{"formula": "Ga2PSb", "sg": "P-4m2", "xc": "PBEsol", "elastic stiffness c44 [GPa]": 47.42, "isotropic Poisson ratio (VRH)": 0.251, "theoretical Vickers hardness (Hv, empirical model) [GPa]": 5.839, "longitudinal sound velocity vl (polycrystalline) [km/s]": 4.801, "transverse wave speed cT in a polycrystalline solid [km/s]": 2.769, "Debye temperature (elastic) [K]": 317.1}
{"formula": "LiMgAgSn", "sg": "F-43m", "xc": "LDA", "elastic stiffness c44 [GPa]": 50.29, "isotropic Poisson ratio (VRH)": 0.356}
{"formula": "B2 ScCu", "xc": "PBE", "elastic stiffness c44 [GPa]": 47.66, "ħω_p (directional average) [eV]": 5.066, "direction-averaged ρλ [10⁻¹⁶ Ω m²]": 9.894, "isotropic Poisson ratio (VRH)": 0.298, "longitudinal sound velocity vl (polycrystalline) [km/s]": 5.243, "transverse wave speed cT in a polycrystalline solid [km/s]": 2.813}
{"formula": "fcc elemental lead", "case": "at 4 GPa", "xc": "PBEsol", "elastic stiffness c44 [GPa]": 26.57, "isotropic Poisson ratio (VRH)": 0.390, "longitudinal sound velocity vl (polycrystalline) [km/s]": 2.652, "transverse wave speed cT in a polycrystalline solid [km/s]": 1.127, "Debye temperature (elastic) [K]": 124.9, "expt.": "Pb (Fm-3m) at ambient pressure: Poisson's ratio 0.45 (298 K), longitudinal speed of sound 1960 m/s, or 1.96 km/s (bulk material), transverse speed of sound 690 m/s (polycrystal, 293 K, isotropic, unbounded solid), Debye temperature 105 K (compiled low-temperature limit); Pb (cubic, Fm-3m) at ambient pressure: C44 15 GPa (single crystal, 298 K, adiabatic)"}